Simulation summary

| Formula | Symmetry | Case | experimental value | Method | Remark | Result |
|---|---|---|---|---|---|---|
| Na2MgGeO4 | Pc | mobile electrons | - | r2SCAN with spin–orbit coupling | - | peak thermoelectric power factor per relaxation time at 300 K 2.7 ×10¹⁰ W/(m K² s); peak thermoelectric power factor per relaxation time at 600 K 7.4 ×10¹⁰ W/(m K² s); peak thermoelectric power factor per relaxation time at 900 K 13 ×10¹⁰ W/(m K² s) |
| MgBe5N4 | R3m | - | - | r²SCAN | - | bulk modulus B 203 GPa |
| Ba2SnBr | C2/m | - | - | r2SCAN+rVV10 | - | opaque-surface solar absorptance α_sol 66 %; visible light transmission (VLT) through a 10 nm film 45 %; width of the photon-energy range with hyperbolic dispersion 0.00 eV; absorptive part ε2 of the interband dielectric function averaged from 800 to 2500 nm 8.6 |
| 1T-ZrTe2 | P-3m1 | - | formation enthalpy -294.1 kJ/mol (powder, 298.15 K, fluorine combustion calorimetry) | LDA | doubtful: it includes the strain energy of another functional's geometry | formation enthalpy -0.9 eV atom⁻¹ |
| Ag2GaSbS4 | Pmn2_1 | - | - | HSE06 | - | theoretical band gap 2.0 eV |
| NaAuCl6 | C2/m | - | - | r2SCAN+rVV10 shifted to the HSE06 gap | - | direct absorption edge (α = 1 μm⁻¹) 3.22 eV; theoretical absorption onset relative to the band gap 0.17 eV; direct absorption edge (α = 10 μm⁻¹) 3.60 eV; direct optical absorption coefficient α at λ = 589 nm 0.00 per μm; η_max of an ideal 0.5 μm thick solar cell (direct transitions only) 2.6 % |
| TaNi9Ge2 | P4/mmm | - | - | r²SCAN | - | σ_abs/V for a small spherical nanoparticle in water at λ = 400–700 nm 13 μm²/μm³; σ_abs/V for a small spherical nanoparticle in water at λ = 700–1350 nm 2.5 μm²/μm³ |
| suredaite (PbSnS3) | - | free holes | - | r2SCAN with spin–orbit coupling | The undoped crystal's own electrons and holes change the coefficient by 10 μV/K or more up to 10¹⁸ per cm³ at 900 K, and the second set's often at heavier doping and lower temperature too. Those values hang on the gap, and on giving electrons and holes the same relaxation time. r2SCAN usually makes a gap too narrow. HSE06 gives these bands a gap of 1.56 eV | peak thermoelectric power factor per relaxation time at 300 K 7.8 ×10¹⁰ W/(m K² s); peak thermoelectric power factor per relaxation time at 600 K 16 ×10¹⁰ W/(m K² s); peak thermoelectric power factor per relaxation time at 900 K 22 ×10¹⁰ W/(m K² s) |